formula	space group	system	functional	result	measured
beta-Sn	I41/amd	+4.5% biaxial strain in the (001) plane	DFT (PBE)	frequency of the lowest Γ-point optical mode (negative values denote imaginary frequencies) 34.47 cm^-1	-
tetragonal Re2 Ta1 Ti1	P4mm	-	r2SCAN meta-GGA	frequency of the lowest Γ-point optical mode (negative values denote imaginary frequencies) 110.7 cm^-1; basal-plane resistivity due to electron-phonon scattering at 300 K 9.660 μΩ·cm; e-ph resistivity at 300 K (I ∥ c) 12.09 μΩ·cm; total EPC strength λ 0.294; electronic mean free path ℓ at 300 K 11.58 nm	-
rhombohedral Ba2 Cl1 N1	R-3m	-	DFT (PBEsol)	frequency of the lowest Γ-point optical mode (negative values denote imaginary frequencies) 67.16 cm^-1	-
wurtzite ZnSe	P6₃mc	+2% biaxial strain in the (0001) plane	DFT (PBEsol)	frequency of the lowest Γ-point optical mode (negative values denote imaginary frequencies) 50.44 cm^-1	-
trigonal Al3 Cu1 Ir1	P3m1	-	r2SCAN meta-GGA	frequency of the lowest Γ-point optical mode (negative values denote imaginary frequencies) 144.5 cm^-1	-
hcp Cd	-	+1.5% shear strain between [0001] and [11-20]	r2SCAN meta-GGA	frequency of the lowest Γ-point optical mode (negative values denote imaginary frequencies) 36.26 cm^-1	-
half-Heusler HfPtGe	F-43m	-	PET-MAD-S 1.6+D3(BJ) (machine-learned potential)	frequency of the lowest Γ-point optical mode (negative values denote imaginary frequencies) 170.8 cm^-1	-
trigonal Al1 In2 N3	P-3m1	-	DFT (PBEsol)	frequency of the lowest Γ-point optical mode (negative values denote imaginary frequencies) 112.6 cm^-1; mean κ_lat (T = 300 K) 7.541 W/m·K; basal-plane (⊥ c) lattice thermal conductivity at T = 300 K 7.402 W/m·K; c-axis lattice thermal conductivity at 300 K 7.821 W/m·K; mean κ_lat of the monoisotopic crystal at T = 300 K 7.546 W/m·K	-
tetragonal Cd2 Se3 Zn1	I-4m2	-	DFT (PBEsol)	frequency of the lowest Γ-point optical mode (negative values denote imaginary frequencies) 41.37 cm^-1; mean κ_lat (T = 300 K) 5.566 W/m·K; basal-plane (⊥ c) lattice thermal conductivity at T = 300 K 6.073 W/m·K; mean κ_lat of the monoisotopic crystal at T = 300 K 5.686 W/m·K	Cd2 Se3 Zn1 (alloy, P63mc): thermal conductivity 2.449 W/(m K) (295 K, photopyroelectric diffusivity and effusivity)
trigonal Ir1 Pt2 Rh1	P3m1	-	PET-OMat-S (machine-learned potential)	frequency of the lowest Γ-point optical mode (negative values denote imaginary frequencies) 49.08 cm^-1	-
tetragonal C3 Hf1 Ta2	I4/mmm	-	MACE-MPA-0 (machine-learned potential)	frequency of the lowest Γ-point optical mode (negative values denote imaginary frequencies) 125.6 cm^-1	-
Al8P3As5	R3m	-	PET-MAD-S 1.6+D3(BJ) (machine-learned potential)	frequency of the lowest Γ-point optical mode (negative values denote imaginary frequencies) 39.98 cm^-1	-
rhombohedral C2 Si1 Ti1	R3m	-1% biaxial strain in the (0001) plane	DFT (PBEsol)	frequency of the lowest Γ-point optical mode (negative values denote imaginary frequencies) 157.7 cm^-1; mean κ_lat (T = 300 K) 103.3 W/m·K; basal-plane (⊥ c) lattice thermal conductivity at T = 300 K 128.2 W/m·K; c-axis lattice thermal conductivity at 300 K 53.71 W/m·K; mean κ_lat of the monoisotopic crystal at T = 300 K 114.1 W/m·K	-
tetragonal Al2 Rh1 Ru1	P4/mmm	-	DFT (PBEsol)	frequency of the lowest Γ-point optical mode (negative values denote imaginary frequencies) 152.7 cm^-1; basal-plane resistivity due to electron-phonon scattering at 300 K 4.356 μΩ·cm; e-ph resistivity at 300 K (I ∥ c) 5.521 μΩ·cm; total EPC strength λ 0.167; electronic mean free path ℓ at 300 K 25.51 nm	-
tetragonal Mo1 Nb2 Ru1	P4/mmm	-	PET-MAD-S 1.6 (machine-learned potential)	frequency of the lowest Γ-point optical mode (negative values denote imaginary frequencies) 118.4 cm^-1	-
LiGa	Fd-3m	-3% biaxial strain in the (001) plane, other dimensions held	DFT (PBE)	frequency of the lowest Γ-point optical mode (negative values denote imaginary frequencies) 179.2 cm^-1	-